{"compound": "calcite-type zinc carbonate", "system": "-1.5% biaxial strain in the (10-10) plane", "method": "PBE", "electron effective mass m* [m_e]": 0.67}
{"compound": "LiRhZr₂S₆", "space_group": "R3̄, rhombohedral", "method": "r2SCAN", "ρ [g/cc]": 3.89, "ΔE vs. competing phases [meV per atom]": 50, "cohesive energy [eV atom⁻¹]": 5.04}
{"compound": "Cd₃SSeTe(1 0 0) surface", "space_group": "Imm2, orthorhombic", "system": "8.9 Å film", "method": "r2SCAN", "surface IP [eV]": 5.69}
{"compound": "CsCl-type RhIn", "space_group": "Pm3̄m, cubic", "method": "PBEsol", "DOS within ~0.2 eV of E_F [states/eV per atom]": 0.625, "mean Fermi velocity ⟨v_F⟩ [10⁵ m/s]": 3.959}
{"compound": "CuSe₂Br", "space_group": "P2₁/c, monoclinic", "method": "HSE06", "computed E_g^dir [eV]": 1.68}
{"compound": "In2IBr", "space_group": "Amm2", "system": "3 + 3 superlattice", "method": "PBEsol", "remark": "doubtful", "average high-frequency dielectric constant": 10.20, "direction-averaged n(0)": 3.194}
{"compound": "K2AuF5", "space_group": "Cmcm", "method": "HSE06@PBE", "computed E_g^dir [eV]": 2.799}
{"compound": "MgCuP", "space_group": "Pnma, orthorhombic", "method": "SevenNet-l3i5 (machine-learned potential)", "lowest ω_opt(Γ) (< 0 if imaginary) [cm^-1]": 70.91}
{"compound": "PaO(IO₄)", "space_group": "Pna2₁, orthorhombic", "method": "r2SCAN", "static dielectric constant": 40.2}
{"compound": "NaCuSnS₃", "space_group": "Cmcm, orthorhombic", "method": "r²SCAN+rVV10", "V/N [Å^3/atom]": 19.6}
{"compound": "beta-potassium bismuth sulfide", "method": "r2SCAN", "V/N [Å^3/atom]": 27.3, "measured": "volume 27.18 Å³/atom (293 K, diffraction)"}
{"compound": "zinc blende cadmium telluride", "system": "-1.5% biaxial strain in the (110) plane", "method": "PBE", "computed E_g^dir [eV]": 0.720, "measured": "unstrained CdTe (β, F-43m): band gap 1.44 eV (300 K)"}
{"compound": "SrZrB2O6", "space_group": "R-3", "system": "temperature: 300", "method": "Boltzmann equation in PET-MAD (on a structure that the potential relaxed and DFT didn't)", "Λ_50 at 300 K (phonon BTE, MLIP) [nm]": 16.7}
{"compound": "CuNbO₃(112̄0) surface", "space_group": "R3̄c, rhombohedral", "system": "5.1 Å film", "method": "PBEsol", "computed bandgap energy [eV]": 1.65, "measured": "bulk CuNbO3 (C2/m): band gap 2.0 eV"}
{"compound": "NbW₃B₄", "space_group": "P4/mmm, tetragonal", "method": "r2SCAN", "ρ [g/cc]": 12.66, "ΔE vs. competing phases [meV per atom]": 228, "cohesive energy [eV atom⁻¹]": 7.17, "DOS at E_F [per eV per atom]": 0.43}
{"compound": "hydrogen cyanide", "space_group": "Imm2, orthorhombic", "method": "BSE on r²SCAN", "linear dichroism in N K-edge XAS [Mb]": 15.782, "E_CBM − E_peak for the first N K-edge XANES peak (BSE) [eV]": 6.1}